Compound  Symmetry  System  Functional  Remark  Result  experiment
wurtzite GaN  -  complex of interstitial Ga and an As substitutional on N  hybrid DFT (HSE06)  shallow levels aren't counted  most positive stable charge state 3 e; min. stable charge state 1 e  -
P-3m1 PtSe2(0001) on I4/mcm Ta2Ni(110)  -  -  r²SCAN+rVV10  -  work of separation per unit area 2.53 J/m^2; shortest nearest-neighbour distance across the interface 2.53 Å; ΔΦ (PtSe2 relative to Ta2Ni) 0.97 eV  -
monoclinic CsRb2MoF6  P21/c  -  hybrid DFT (HSE06)  -  calculated bandgap energy 3.85 eV  -
rhombohedral Kr  R-3m  -  MACE-MPA-0+D3(BJ) (machine-learned potential)  -  volume 50.0 Å^3/atom  -
rhombohedral SrHf4Se8  R-3m  -  r²SCAN+rVV10  -  CIE 1976 lightness 63; CIELAB a* -10; CIELAB b* -3; CIE 1976 a,b chroma 10  -
trigonal CsKPbF6  P312  -  DFT (r2SCAN)  -  electron effective mass mn* (density of states) 1.4 m_0; effective density of states for electrons at T = 300 K 4.3e+19 cm⁻³; gap to the next-higher conduction band 4.07 eV; effective mass of a hole (m*h) 13 m_0; hole DOS effective mass 17 m_0; effective valence band density of states (300 K) 1.8e+21 cm⁻³  -
orthorhombic Sr3Ag4Ga4  Immm  -  DFT (r2SCAN)  -  partial DOS of Sr 4d states at EF per eV and Sr atom 0.47; partial DOS of Ag 4d states at EF per eV and Ag atom 0.069; partial DOS of Ga 4s states at EF per eV and Ga atom 0.038; partial DOS of Ga 4p states at EF per eV and Ga atom 0.73  -
tetragonal NaPrO2  I41/amd  Na-on-Pr antisite  r²SCAN with HSE06 band edges  further charges may be stable  ZPL position for electron capture by a center of charge -1 3.27 eV; lattice relaxation energy for electron capture by the -1 charge state 0.94 eV; mean phonon energy Eph for capture of an electron by the -1 charge state 44 meV; lower-bound Huang-Rhys factor for capture of an electron by the defect with charge -1 21.5; classical barrier height Eb for radiationless electron capture at defect charge -1 1.45 eV; emission peak energy for radiative electron capture in charge state -1 2.33 eV  -
GaVO4  I-4  -  DFT (r2SCAN)  signs depend on the cell's orientation  piezoelectric modulus e14 -0.05 C/m²; piezoelectric modulus e15 -0.15 C/m²; piezoelectric modulus e31 -0.37 C/m²; piezoelectric modulus e36 0.18 C/m²  -
KCuSe  P63/mmc  -  DFT (LDA)  -  volume 22.2 Å^3/atom  volume 24.06 Å³/atom (diffraction)
hexagonal Li2ZnSi  P63/mmc  -  DFT (r2SCAN)  -  partial DOS of Zn 3d states at EF per eV and Zn atom 0.009; partial DOS of Si 3p states at EF per eV and Si atom 0.22  -
TiVMo2N4  P3m1  (11-20) surface, 4.2 Å film  PBEsol+DMFT  -  maximum dynamically screened moment of a d shell in the paramagnetic state 0.253 μ_B; maximum instantaneous local moment of a d shell 1.746 μ_B; quasiparticle mass enhancement 1.196  -
α-Li3N  -  -  DFT (r2SCAN)  -  G 37 GPa; Young's modulus 90 GPa  -
rhombohedral Y3IrO6  R-3  interstitial Y, at the allowed chemical potentials that minimize its formation energy  r²SCAN with HSE06 band edges  -  formation energy E_f of the defect with charge +3 for a Fermi level at the top of the valence band 3.39 eV; formation energy E_f of the defect with charge +2 for a Fermi level at the top of the valence band 3.56 eV; formation energy E_f of the defect with charge +1 for a Fermi level at the top of the valence band 4.21 eV; formation energy E_f of the defect with charge 0 for a Fermi level at the top of the valence band 5.09 eV; formation energy E_f of the defect with charge -1 for a Fermi level at the top of the valence band 6.59 eV  -
orthorhombic ScTiB4  Immm  -  DFT-PBEsol  -  density of electronic states g(E) within roughly 0.2 eV on either side of the Fermi level 0.226 states/eV per atom; Voigt–Reuss–Hill shear modulus 240.4 GPa; VRH-averaged elastic modulus E 535.1 GPa; isotropically averaged Drude plasma energy 5.092 eV; ⟨ρλ⟩ (orientational average) 11.95 10⁻¹⁶ Ω m²; VRH Poisson's ratio 0.113  -
tetragonal Nb5Al3  I4/mcm  -  r²SCAN+rVV10  -  G 67 GPa; Young's modulus 178 GPa  -
orthorhombic MgSi2O5  Cmcm  (001)-oriented surface, 14.4-Å-thick slab  HSE12s  -  calculated bandgap energy 5.62 eV  -
NaCdF4  P21/c  -  r²SCAN shifted to the HSE06 gap  -  calculated absorption onset relative to the band gap 0.05 eV; E_onset (direct absorption, α = 10/μm) 1.54 eV; ideal solar cell efficiency for a 0.5 μm thick absorber with direct absorption only 30.3 %  -
monoclinic V3Ni6Al  P21/m  -  DFT (r2SCAN)  -  site magnetic moment (max.) 0.66 μ_B; saturation magnetisation μ_0M_s 0.00 T; magnitude of the spin polarization at the Fermi level 0.00 %; energy advantage of parallel spin alignment over the best alternative arrangement -5 meV per magnetic atom  -
orthorhombic Bi2InNbO7  Imma  -  DFT (r2SCAN)  -  Bader partial charge averaged over Bi sites 2.01 e; Bader partial charge averaged over In sites 1.99 e; Bader partial charge averaged over Nb sites 2.91 e; Bader partial charge averaged over O sites -1.27 e  -
tetragonal Al2AsP  P-4m2  (100)-oriented surface, top layer AlAs, then AlP, from the bulk band edges  DFT (r2SCAN)  -  CBM depth below vacuum 4.18 eV  -
orthorhombic HfO2  Pca21  K interstitial defect  r²SCAN with HSE06 band edges  further charges may be stable  PL FWHM (300 K, hole capture, initial charge 0) 0.69 eV  -
hexagonal Ti6ZnSn  P-6m2  -  DFT (r2SCAN)  -  bulk elastic modulus 109 GPa  -
hexagonal La2O3  -  neutral vacancy on the O sublattice (on the site with bonds of La 2.37, La 2.37, La 2.37, La 2.45 Å), neutral  DFT (r2SCAN)  this method missed its lab check  formation energy with respect to 1/2 O2 in the gas phase 6.91 eV  -
monoclinic MgGa4O7  C2/c  -  DFT (r2SCAN)  -  distance to the convex hull 41 meV atom⁻¹; cohesive energy 4.97 eV per atom; D_calc 4.68 g/cm^3  -
B2 TiBe  -  (100)-oriented surface  DFT (r2SCAN)  -  surface energy σ 2.75 J/m^2  -
RbCu2TaSe4  Ama2  -  DFT (r2SCAN)  -  D_calc 5.45 g/cm^3; energy relative to the most stable decomposition products -10 meV atom⁻¹; cohesive energy 4.21 eV per atom  -
tetragonal Na5YMo4O16  I41/a  -  DFT (r2SCAN)  -  ∂Eg/∂p -1.3 meV/GPa; calculated ∂Eg/∂(ln V) 0.07 eV; calculated aV (lowest direct gap) 0.07 eV; bulk modulus (K) 56.1 GPa  -
tetragonal Ca6MgCd3InGa  I4mm  -  SevenNet-l3i5 (machine-learned potential)  -  Debye temperature (elastic) 210.6 K  -
Hf2InC MAX phase  -  -  DFT (r2SCAN)  -  ΔEf -0.83 eV per atom  -
Ba2IrCu  R3m  -1.5% biaxial strain in the (0001) plane  DFT (r2SCAN)  doubtful  average vF 2.731 10⁵ m/s  -
rhombohedral Mg2ScCr3Se8  R-3m  -  DFT (r2SCAN)  -  antiferromagnetic transition temperature 91 K; magnetic transition temperature (MFA) 181 K; Weiss temperature θW 162 K; magnon band width 52 meV; max. magnon speed 2.4 km s⁻¹; smallest spin wave velocity 1.5 km s⁻¹  -